First-principles data

HfZr3O8 (P1), holes / r2SCAN+SOC / 600 K Seebeck coefficient when doped to 1e+18 carriers per cubic centimeter 759 uV/K / 600 K Seebeck coefficient when doped to 1e+19 carriers per cubic centimeter 561 uV/K / 600 K Seebeck coefficient when doped to 1e+20 carriers per cubic centimeter 366 uV/K / 600 K Seebeck coefficient when doped to 1e+21 carriers per cubic centimeter 193 uV/K
ReO3-type WO₃ / DFT-HSE06 / average volume per atom 13.6 Å³/atom; vs measured: WO3 (P21/c): volume 13.24 Å³/atom (diffraction)